DFT results

Measurements on KH2PO4 (Fdd2) find a volume of 11.85 Å³/atom (diffraction). KH2PO4 (Fdd2) was studied in DFT (r2SCAN), where its mean atomic volume equals 12.1 Å^3/atom. Ni2IrZn8 (C2/m, #12) was studied in DFT (r2SCAN), where its intraband plasma frequency equals 5.02 eV, its Fermi-surface rms average of vF equals 6.84 ×10⁵ m/s, its ρ0 × λ equals 13.9 ×10⁻¹⁶ Ω m², its min. plasma freq. equals 4.54 eV, its Drude plasma energy (maximum over directions) equals 5.33 eV and its product of resistivity and electron mean free path along the most favourable axis equals 12.4 ×10⁻¹⁶ Ω m². As measured, YNi2B2C (I4/mmm) has a C11 of 284 GPa (single crystal, 300 K, ultrasonic time of flight), a C12 of 157 GPa (single crystal, 300 K, resonant ultrasound spectroscopy) and a C13 of 125 GPa (300 K, ultrasound). YNi2B2C (I4/mmm, #139) was studied in BLYP, where its rigidity modulus μ of the isotropic aggregate equals 67.1 GPa, its isotropic Young's modulus equals 177 GPa, its isotropic Poisson's ratio equals 0.320, its second-order elastic constant C11 equals 252 GPa, its second-order elastic constant C12 equals 120 GPa and its second-order elastic constant C13 equals 122 GPa. Pb(IO3)2 (P2_1/c, #14) was studied in DFT (r2SCAN), where its hole effective mass at 6 degrees from the direction perpendicular to the ab plane equals 2.8 m_0, its hole effective mass along b equals 2.8 m_0 and its mh* (6° from a) equals 4.6 m_0. Within DFT (r2SCAN), CuMgHg2GaTe5(1 0 1) (C2, #5) is found to have a surface energy per unit area of 0.26 J/m^2. AlIn2GaO6 (P-6m2) was studied in WC (remark: doubtful: it includes the strain energy of another functional's geometry), where its E_form equals -2.04 eV/atom. Within HISS, BaRhAsO6 (P312, #149) is found to have a net magnetic moment μ of 0.22 μB per atom. KPO2NH (R-3, #148) was studied in DFT (r2SCAN), where its static dielectric constant equals 5.7. Within DFT (r2SCAN), NiP4 (C2/m, #12) is found to have an elastic modulus c44 of 31.5 GPa, an elastic modulus c55 of 47.7 GPa, an elastic modulus c66 of 32.3 GPa, an elastic modulus c15 of 1.1 GPa, an elastic modulus c25 of -4.0 GPa and an elastic modulus c35 of 4.4 GPa. CoWO3F2 (Cmcm, #63) was studied in r²SCAN+U, where its modulus of elasticity in shear equals 46.9 GPa, its Young's modulus E equals 123 GPa, its Poisson's ratio ν equals 0.31, its density equals 6.15 g/cm^3, its bulk modulus equals 102 GPa and its universal anisotropic index equals 1.8. PdV2Se2S4 (C2/m, #12) was studied in r²SCAN+rVV10, where its elastic modulus c44 equals 20.3 GPa, its elastic modulus c55 equals 18.3 GPa, its elastic modulus c66 equals 13.1 GPa, its elastic modulus c15 equals 1.4 GPa, its elastic modulus c25 equals 4.1 GPa and its elastic modulus c35 equals 23.4 GPa. Within r²SCAN+rVV10, amorphous As–Te–Se (5 at.% As, 9 at.% Te and 86 at.% Se) (remark: a learned potential made the glass; its conductivities tend to be high) is found to have a κ_min (Cahill-Pohl, 300 K) of 0.23 W/(m·K), a high-temperature minimum thermal conductivity (Cahill model) of 0.23 W/(m·K), a compressional wave velocity of 1.98 km/s and a shear-wave velocity VS of 1.05 km/s. YIr2PdB (P4/mmm, #123) was studied in DFT (r2SCAN), where its Y 4d PDOS at EF (states/eV/Y atom) equals 0.046, its Ir 5d PDOS at EF (states/eV/Ir atom) equals 0.12, its Pd 4d PDOS at EF (states/eV/Pd atom) equals 0.19 and its B 2p PDOS at EF (states/eV/B atom) equals 0.11. Within MACE-MPA-0 (machine-learned potential), Na2ScO6I (R-3) is found to have a second-order elastic constant C44 of 42.34 GPa, a polycrystalline Poisson's ratio ν (Hill average) of 0.267, an isotropic aggregate VP of 6.372 km/s, a polycrystalline transverse sound velocity of 3.591 km/s and a Debye temperature from elastic wave velocities of 516.9 K. A S-on-Se antisite defect (S(Se)) in Zn2SeS (R3m, #160) (in the growth that favours it most) was studied in r²SCAN with HSE06 band edges, where its E_f(q = 0, EF = E_VBM) equals 0.02 eV. Within r²SCAN with spin–orbit coupling, holes in HgZnTe2 (Cm) (remark: The undoped crystal's own electrons and holes change the coefficient by 10 μV/K or more up to 10¹⁸ per cm³ at 600 K and up to 10¹⁹ at 900 K, and the second set's often at heavier doping and lower temperature too. Those values, of which some even have their sign reversed, hang on the gap, and on giving electrons and holes the same relaxation time. r2SCAN usually makes a gap too narrow. HSE06 gives these bands a gap of 0.72 eV) is found to have a largest ratio of power factor to scattering time at 300 K with a thermopower of at least 100 μV/K in magnitude of 4.7 ×10¹⁰ W/(m K² s). GaAl2BN4 (I-42m, #121) (at 3 GPa) was studied in DFT (PBEsol), where its lowest zone-centre optic mode frequency (negative when imaginary) equals 265.3 cm-1, its mean high-frequency relative permittivity equals 5.191, its average κL at 300 K equals 81.74 W/(m·K), its in-plane (⊥ c) lattice thermal conductivity at 300 K equals 86.41 W/(m·K), its lattice contribution to the c-axis thermal conductivity at 300 K equals 72.39 W/(m·K) and its average κL at 300 K (isotopically pure) equals 85.32 W/(m·K). Measurements on unstrained WSe2 (P63/mmc) find a volume of 20.26 Å³/atom (diffraction). 2H-WSe2 (+2.25% biaxial strain in the (0001) plane) was studied in PET-OMat-S+D3(BJ) (machine-learned potential), where its mean atomic volume equals 20.7 Å^3/atom. Within r²SCAN with HSE06 band edges, YPd3 on ZnO(0001) (remark: this method failed its lab check) is found to have an n-type barrier height of 0.26 eV and a p-type barrier height of 2.24 eV. BaCoS2 (P-1, #2) was studied in DFT (r2SCAN), where its elastic modulus c45 equals 0.2 GPa, its elastic modulus c46 equals 0.1 GPa and its elastic modulus c56 equals -0.4 GPa. Sc6O (P-31m, #162) was studied in DFT (r2SCAN) (remark: metallic, and in good metals electrons carry most of the heat), where its electronic contribution to the thermal conductivity at 300 K (Wiedemann–Franz law) equals 10 W/(m·K), its B/G equals 1.62, its longitudinal sound velocity vL equals 6.40 km/s, its shear wave velocity equals 3.73 km/s, its average sound speed v_avg equals 4.13 km/s, its Debye temperature equals 447 K and its minimum lattice thermal conductivity κ_min equals 1.0 W/(m·K). An oxygen–germanium divacancy (V(O)–V(Ge)) in quartz-type GeO2 was studied in hybrid DFT (HSE06) (remark: v_Ge–v_O can rearrange into a lower defect), where its metastable ε(-/2-) − Ev equals 3.61 eV and its metastable Ec − ε(-/2-) equals 1.86 eV. Within DFT (r2SCAN), Sc2MnSn2 (C2/m, #12) is found to have a net magnetic moment μ of 0.00 μB per atom. C26H8Cl2F14N2O4 (P-1, #2) was studied in r²SCAN+D3(BJ), where its incompressibility equals 10 GPa.